DFT results

Compound  Space group  System  observed  Functional  Result
monoclinic Pt2Bi  C2/m  -  -  r2SCAN  elastic constant (C44) 21.5 GPa; elastic constant (C55) 33.6 GPa; elastic constant (C66) 17.6 GPa; elastic constant (C15) -20.0 GPa; elastic constant (C25) 12.3 GPa; elastic constant (C35) -0.9 GPa
tetragonal ordered AgIn0.5Ga0.5Se2  I-42m  -  -  PBEsol  volume 26 Å³ per atom
rhombohedral zinc metasilicate (ZnSiO3)  R3m  (11-20) surface, t_film = 6.3 Å  -  r2SCAN  surface electron affinity 3.2 eV
tetragonal Hf2CuIn  P4/mmm  -  -  r2SCAN  interband ε2 (3 eV) 13; interband ε2 (5 eV) 8.9
tetragonal TaRuCu2  I4/mmm  -  -  HSE06  density of states within about 0.2 eV of the Fermi level 0.312 states/eV per atom; mean Fermi velocity 5.722 10⁵ m/s
orthorhombic BaRh2In3  Cmcm  -  -  r2SCAN  electrons per atom (filled shells, Ba 5p) 5.9; band centre from the Fermi level (filled shells, Ba 5p) -14.05 eV; electrons per atom (filled shells, Rh 4d) 8.5; band centre from the Fermi level (filled shells, Rh 4d) -2.11 eV; electrons per atom (filled shells, In 5s) 1.2; band centre from the Fermi level (filled shells, In 5s) -5.91 eV
monoclinic Si6GeSn5  Cm  substitutional Sb impurity at the Sn site (SbSn) (site 3 of 5), sublattice concentration 1/15  -  r2SCAN  density of states within about 0.4 eV of the Fermi level 0.148 states/eV per atom
diaspore (AlO(OH))  Pnma  -  shear modulus 117.2 GPa (by Brillouin spectroscopy, on a single crystal)  r2SCAN+D3  isotropic shear modulus 125 GPa; isotropic Young's modulus 298 GPa; isotropic Poisson's ratio 0.191; elastic constant C11 357 GPa; elastic constant C12 95.6 GPa; elastic constant C13 76.3 GPa